We ran DFT-PBEsol on CuAlSe2 (P42/m) and found that its standard entropy at 298.15 K is 156.04 J/(mol K). When AlN (R3m) is calculated with DFT-PBEsol, the standard entropy at 298.15 K is 20.22 J/(mol K). In experiments on AlN (P63mc), the standard entropy is 20.2 J/(mol K) (single crystal, 298 K). When stishovite (SiO2) (P42/mnm) is calculated with DFT-r2SCAN, the standard entropy at 298.15 K is 23.802 J/(mol K). Experiment gives SiO2 (P42/mnm) a standard entropy of 24 J/(mol K) (polycrystal, 298.15 K, thermal relaxation calorimetry). When ordered MgSe0.5Te0.5 (P3m1) is calculated with DFT-r2SCAN, the standard entropy at 298.15 K is 70.46 J/(mol K). We ran PET-OMAD-S (machine-learned potential) on AlCdPSe (R3m) and found that its standard entropy at 298.15 K is 126.12 J/(mol K). When Ba3SSe2 (P-3m1) is calculated with PET-OMAD-S (machine-learned potential), the standard entropy at 298.15 K is 267.90 J/(mol K). When Mg2CaP2 (P-3m1) is calculated with DFT-PBEsol, the standard entropy at 298.15 K is 126.60 J/(mol K). We ran DFT-PBEsol on BaSrNF (R3m) and found that its standard entropy at 298.15 K is 134.20 J/(mol K).